- orthorhombic KHgC₂N₂I (space group Cmcm): r2SCAN+rVV10 shear modulus G 7.5 GPa, Young's modulus E 19.8 GPa, Poisson's ratio ν 0.32, crystal density 4.15 g cm⁻³, hydrostatic bulk modulus 18.8 GPa, Ranganathan–Ostoja-Starzewski anisotropy index 1.0
- zinc-blende GaP (space group F-43m), Mg on Ga's site next to S on P's site: hybrid DFT (HSE06) E_bind (energy released on pairing) for p-type limit, EF = Ev 0.83 eV, E_bind (energy released on pairing) for EF = Ev + Eg/2 0.83 eV, E_bind (energy released on pairing) for n-type limit, EF = Ec 0.83 eV, E_bind (energy released on pairing) for neutral defects 3.07 eV
- Ga/amorphous SiO₂ interface: r2SCAN with HSE06 band edges (remark: a learned potential made the glass; doubtful) p-type Schottky barrier height 5.045 eV
- tetragonal GaZn₄Pd₃La₂ (space group P4̄m2): DFT (r2SCAN) volume-normalized absorption cross section of a small nanosphere in water (400–700 nm) 23 μm²/μm³, volume-normalized absorption cross section of a small nanosphere in water (700–1350 nm) 4.4 μm²/μm³
- 3R-MoTe2 (space group R3m): DFT (r2SCAN) Kurtz–Perry effective second-harmonic generation coefficient dKP 26.7 pm/V, maximum SHG coefficient d for parallel pump and harmonic polarizations 50.3 pm/V, Miller's ratio 0.009 pm/V
- trigonal Zn₄CdMgO₆ (space group P3), neutral Cd interstitial, vs. pure elements, 36 atoms/cell: SevenNet-l3i5 (machine-learned potential) E_form 3.51 eV
- orthorhombic AlBa₃P₃ (space group Cmce): r2SCAN+rVV10 Ba root mean square displacement (1D RMSD) at 0 K 0.042 Å, Al root mean square displacement (1D RMSD) at 0 K 0.052 Å, P root mean square displacement (1D RMSD) at 0 K 0.056 Å
- LiNbO3-type PbZnO₃: DFT (r2SCAN) formation enthalpy -1.22 eV/atom
- La2O2Te (space group P63/mmc), at 600 K: DFT (r2SCAN) κL 3.5 W/mK, lattice thermal conductivity κl in the absence of isotopic disorder 3.5 W/mK, lattice thermal conductivity at a grain size of 100 nm 2.7 W/mK, lattice thermal diffusivity 2.0 mm²/s, heat capacity at constant volume (Cv) 1.78 MJ/(m³ K), heat-capacity-weighted mean anharmonic linewidth relative to frequency (%) 5.1
- tetragonal MnTl₂SiSe₄ (space group I4̄2m): DFT (PBEsol) V/N 25.1 Å³ per atom
- orthorhombic Al₂NiGd (001) (space group Cmcm), outermost layer Al, subsurface GdNi: DFT (r2SCAN) outward relaxation of surface Al atoms relative to the slab center -0.14 Å
- tetragonal Zr₃SiO₈ (space group I4̄2m), Zr interstitial: hybrid DFT (HSE06) (remark: further charges may be stable) (0/+1) charge transition level above the VBM 4.97 eV, (0/+1) charge transition level below the CBM 0.69 eV
- tetragonal OsNdSi₃ (space group I4mm): DFT (r2SCAN) Nd 5d partial density of states at the Fermi level per eV per Nd atom 0.27, Os 5d partial density of states at the Fermi level per eV per Os atom 0.50, Si 3p partial density of states at the Fermi level per eV per Si atom 0.20
- monoclinic Pt₂TeSe₃ (space group C2/m): HSE06 + spin-orbit coupling intrinsic S at T = 300 K (DOS scattering model) -353 uV/K, intrinsic S at T = 600 K (DOS scattering model) -178 uV/K, intrinsic S at T = 900 K (DOS scattering model) -110 uV/K
- monoclinic ThK₂SeS₂ (space group C2/m), temperature: 600 K: r2SCAN+rVV10 single-grain lattice thermal conductivity κl (a axis, 100 nm grain) 0.89 W/mK, intragranular κ_lat along the b axis (grain size 100 nm) 0.80 W/mK, κL along c in a single 100 nm grain 0.57 W/mK
- Cmcm TiSi2(010) on P-3m1 Ge2Sb2Te5(0001): r2SCAN+rVV10 shortest interatomic distance across the interface 2.70 Å, interface dipole -0.556 eV
- amorphous Ca₂Y₂O₅/4H-SiC gate stack: DFT (r2SCAN) (remark: a learned potential made the glass) dielectric film density 3.921 g cm⁻³, electronic contribution to the insulator's dielectric constant 3.492
- orthorhombic RuZr₂B₆ (space group Pbam): DFT (r2SCAN) interband part of Im ε(ω) at a photon energy of 3 eV 15, interband part of Im ε(ω) at a photon energy of 5 eV 10
- orthorhombic In₂ZnAg₂S₅ (space group C222₁), temperature: 900, bands: hse06, carriers: holes, doping: 19: AMSET without the carriers' screening of phonons (r2SCAN's bands fitted to HSE06's, with spin-orbit coupling) thermoelectric power from AMSET for 10¹⁹ holes/cm³ at 900 K 549 uV/K, AMSET power factor S²σ at optimal hole doping at 900 K 7.0 μW/(cm K²), AMSET best-axis power factor S²σ at optimal hole doping at 900 K 9.1 μW/(cm K²), thermoelectric power factor (PF) anisotropy ratio, best/worst axis, with hole doping optimized for the best axis (AMSET, T = 900 K) 2.4, p-type zT_max at 900 K for an assumed κ_lat 0.52
- rhombohedral CaZrS₃O₁₂ (space group R3c): DFT (r2SCAN) centre wavenumber of the strongest Raman band 1246 cm-1, percent area of the most intense Raman band 15, absolute Raman scattering efficiency of the strongest line 43 ×10⁻⁹ per cm per sr, Raman scattering efficiency dS/dΩ summed over all modes 280 ×10⁻⁹ per cm per sr, average electronic contribution to the dielectric constant 2.48
- orthorhombic WTa₂Ge₆ (space group C222): DFT (r2SCAN) V/N 15.7 Å³ per atom
- monoclinic ScAu₂FeO₆ (space group C2/c): r2SCAN+U bulk elastic modulus 144 GPa
- triclinic nickel titanium trioxide (space group P1): r2SCAN+U formation enthalpy -2.47 eV/atom [experiment: NiTiO3 (R-3): formation enthalpy = -1202 kJ/mol (298 K, Kubaschewski's thermochemical tables)]
- amorphous Si₃₆.₃₆O₄₅.₄₅N₁₈.₁₈, Si-site Fe, average over sites, Fermi level at the valence band maximum, μ_Fe from bcc Fe and μ_Si from elemental Si: DFT (r2SCAN) (remark: the same calculation in HSE06 failed its lab check in oxides; a learned potential made the glass) formation energy in charge state +1 5.50 eV, formation energy in charge state 0 5.24 eV, formation energy in charge state -1 6.09 eV, formation energy in charge state -2 10.03 eV
- LiTiAl6 (space group Fm-3m), partner: Cu(001), face: (0 0 1): r2SCAN+rVV10 interfacial adhesion work W_adh with Cu(001) at the r²SCAN+rVV10 level 3.27 J/m², wetting ratio Wad/2γ with Cu(001) (r²SCAN+rVV10) 0.799
- monoclinic TiPd₃O₈ (space group Pm), temperature: 300: DFT (r2SCAN) largest principal value of the r2SCAN BTE lattice thermal conductivity tensor at 300 K 30.50 W/mK, average LTC at 300 K excluding isotope scattering, from r2SCAN Boltzmann transport calculations 14.75 W/mK, fractional four-phonon contribution to the inverse lifetime of heat-carrying phonons at 300 K from Boltzmann transport theory at the r2SCAN level 12.2 %, Λ50 at 300 K (phonon BTE, r2SCAN) 53.3 nm, lattice thermal conductivity along the a axis at 300 K from the Boltzmann transport equation with r2SCAN 3.39 W/mK, κ_lat,b (300 K, BTE, r2SCAN) 30.50 W/mK
- TiTaAuC (space group R3m): DFT (r2SCAN) Ti 3d partial density of states at the Fermi level per eV per Ti atom 0.48, Ta 5d partial density of states at the Fermi level per eV per Ta atom 0.23, Au 5d partial density of states at the Fermi level per eV per Au atom 0.072, C 2p partial density of states at the Fermi level per eV per C atom 0.033
- trigonal Cd₂RbCs₃H₈ (space group P3̄m1): DFT (r2SCAN) Cs 5p PDOS per atom integrated over occupied states 6.0, centroid of the occupied Cs 5p PDOS (E_VBM = 0) -7.84 eV, Rb 4p PDOS per atom integrated over occupied states 6.0, centroid of the occupied Rb 4p PDOS (E_VBM = 0) -10.29 eV, Cd 4d PDOS per atom integrated over occupied states 10, centroid of the occupied Cd 4d PDOS (E_VBM = 0) -6.64 eV
- monoclinic Sc₆AuSe₅ (space group C2/m): DFT (r2SCAN) reflectance at 450 nm 34 %, reflectance at 550 nm 41 %, reflectance at 633 nm 50 %, reflectance at 650 nm 52 %
- rhombohedral HfPu₃K₄Te₈ (space group R3̄m): r2SCAN+rVV10 ωp 0.35 eV, r.m.s. Fermi speed 0.55 ×10⁵ m/s, product of electrical resistivity ρ and carrier mean free path λ 261 ×10⁻¹⁶ Ω m², minimum plasma frequency 0.16 eV, highest plasma frequency ωp in any direction 0.41 eV, product of resistivity and electron mean free path along the most favourable axis 186 ×10⁻¹⁶ Ω m²
- SrTi2F10 (space group C2/c): DFT (r2SCAN) theoretical band gap Eg 4.46 eV
- tetragonal Be₄Te₃Se (001) (space group P4̄m2), outermost layer half a layer of Be, subsurface Te, Be, Te, Be and Se, from the bulk band edges: DFT (r2SCAN) surface electron affinity χ 2.92 eV